Simulation summary

r2SCAN and HSE06 gives Cu3Nb2O8 (space group P-1) a total (electronic + ionic) dielectric constant of 14.8. In the lab, Cu3Nb2O8 (P-1) shows a static permittivity of 15.1 (polycrystal, 95% dense, Hakki-Coleman microwave resonator).
PET-OMAD-S (machine-learned potential) predicts that NbZrAs (space group I4/mmm, No. 139) (biaxially strained by +1.6% in the (001) plane, cell otherwise fixed) has a frequency of the lowest Γ-point optical mode (negative values denote imaginary frequencies) of 88.59 1/cm.
r2SCAN+rVV10 predicts that HfPt₂S₆ (space group P-31m, No. 162) has a V/N of 21.0 Å^3/atom.
DFT-r2SCAN gives gadolinium molybdate (space group Pba2, No. 32) (T = 300 K) a lattice heat conductivity of 0.83 W/m·K, an isotopically pure lattice thermal conductivity of 0.84 W/m·K, a κ_lat (grain size 100 nm) of 0.76 W/m·K, a lattice component of thermal diffusivity of 0.45 mm²/s, a constant-volume heat capacity of 1.83 MJ/(m³ K) and a specific-heat-weighted anharmonic phonon linewidth in percent of frequency of 6.9.
DFT-r2SCAN predicts that a sheet of UWO4F4 has an ω_max(Γ) of the simulation cell of 1056 1/cm.
DFT-r2SCAN gives IrRhCe₂ (space group P2₁/m, No. 11) a principal EFG component Vzz at the Rh site of -13.3 ×10²¹ V/m² and an EFG asymmetry parameter η at the Rh site of 0.45.
DFT-r2SCAN predicts that Ag₃Cu₂La₂ (space group C2/m, No. 12) has a free-carrier plasma frequency of 3.68 eV, a vF,rms of 4.37 ×10⁵ m/s, a ρ0 × λ of 17.0 ×10⁻¹⁶ Ω m², a minimum plasma energy ħω_p of 3.03 eV, a maximum plasma frequency of 4.03 eV and a resistivity–mean free path product along the best axis of 14.3 ×10⁻¹⁶ Ω m².
HSE06 + SOC gives hole carriers in BiMgSrF (space group P4/nmm, No. 129) a thermopower S with 1e+18 carriers/cm³ at 600 K of 517 μV K⁻¹, a thermopower S with 1e+19 carriers/cm³ at 600 K of 321 μV K⁻¹, a thermopower S with 1e+20 carriers/cm³ at 600 K of 143 μV K⁻¹ and a thermopower S with 1e+21 carriers/cm³ at 600 K of 82 μV K⁻¹.
DFT-r2SCAN gives Cu₄NiCa (space group P-6m2, No. 187) a D(E) averaged from about 0.4 eV below to about 0.4 eV above EF of 0.364 states/eV per atom.
r2SCAN+rVV10 predicts that glassy hafnium titanium lanthanum oxide (Hf₀.₅₇Ti₀.₂₃La₀.₂O₁.₉) (remark: a learned potential made the glass) has a constant-volume specific heat (harmonic approximation, 500 K) of 0.379 J/(g K) and a constant-volume specific heat (harmonic approximation, 600 K) of 0.391 J/(g K).
DFT-r2SCAN gives Ag₃N₃O₆SC (space group P-1, No. 2) an effective mass of electrons of 1.30 m₀.
r2SCAN + SOC predicts that electrons in AgInGeS4 (space group I-4) has a thermopower S with 1e+18 carriers/cm³ at room temperature of -325 μV K⁻¹, a thermopower S with 1e+19 carriers/cm³ at room temperature of -145 μV K⁻¹ and a thermopower S with 1e+20 carriers/cm³ at room temperature of -40 μV K⁻¹.
r2SCAN+U gives NpAg₃Rb₄Br₁₂ (space group Im-3m, No. 229) a principal EFG component Vzz at the Rb site of 1.80 ×10²¹ V/m², an EFG asymmetry parameter η at the Rb site of 0.00, a magnitude of the Rb quadrupole coupling constant of 5.82 MHz, a highest ν_NQR(Rb) of 2.91 MHz, a principal EFG component Vzz at the Ag site of -0.84 ×10²¹ V/m² and an EFG asymmetry parameter η at the Ag site of 0.14.
DFT-r2SCAN gives GaSc₃O₆ (space group R-3, No. 148) a V/N of 11.4 Å^3/atom.
DFT-r2SCAN predicts that boron monophosphide (space group R-3m, No. 166) has a pressure coefficient of the band gap dE_g/dP of -2.8 meV/GPa, a calculated V(dE_g/dV) of 0.47 eV, a calculated dE_g^dir/d ln V of -0.88 eV and a bulk modulus under hydrostatic loading of 167 GPa. When BP (F-43m) is measured, the bulk modulus is 172 GPa.
DFT-r2SCAN gives a neutral missing O atom in α-cupric nitrate (lattice site 2a (0 0.67 0.6), μ_O at the O-rich limit) an unrelaxed defect formation energy of 1.02 eV and a ΔM_tot of 0.0 Bohr magnetons.
PET-OMAD-S (machine-learned potential) gives Mo₂YLaN₆ (space group Pm, No. 6) (remark: doubtful: the cell is unstable against strain in DFT) a bulk modulus B0 of 105 GPa.
DFT-r2SCAN gives PtFe₄Hf₅ (space group P4/mmm, No. 123) a total DOS at the Fermi energy calculated with SOC of 0.45 per eV per atom and a cohesion energy calculated with SO coupling of 5.70 eV atom⁻¹.
DFT-r2SCAN gives Ni₄ScSi (space group Cmmm, No. 65) a high-energy cut-off of the phonon spectrum of 57 meV.
DFT-r2SCAN predicts that WRh2Cu (space group Pmmn) has a wavelength of the reflectance dip of 740 nm and a reflectance at the dip of 57 %.
DFT-HSE06 predicts that Pt₂PdFe (space group P4/mmm, No. 123) has a magnetization M of 1.27 Bohr magnetons per atom.
DFT-r2SCAN gives Fe₂MnHf₃ (space group P4/mmm, No. 123) a Hf 5d projected DOS at the Fermi level (states/eV per Hf atom) of 0.57, a Mn 3d projected DOS at the Fermi level (states/eV per Mn atom) of 1.01 and a Fe 3d projected DOS at the Fermi level (states/eV per Fe atom) of 0.36.
r2SCAN with HSE06 band edges gives La substituting for Ca in Zn₃CaO₄ (space group Cm, No. 8) (at the chemical potential limit most favorable to the defect) (remark: further charges may be stable) a formation energy in the +1 charge state with the Fermi level at the valence band maximum of -2.23 eV.
DFT-HSE06 gives Sn₂Na₂Se₃ (space group P2₁/c, No. 14) a calculated band gap of 1.57 eV.